formula, symmetry, system, method, driving force to decompose in water at pH 7 and 0.8 V [eV per atom], share of its atoms other than O and H that dissolve or leave as gas at pH 7 and 0.8 V [%]
Al3 Li2 O6 Pt1, R-3m, pH: 7, "a Pourbaix diagram (r²SCAN, with tabulated energies of ions and oxides)", 0.13, 33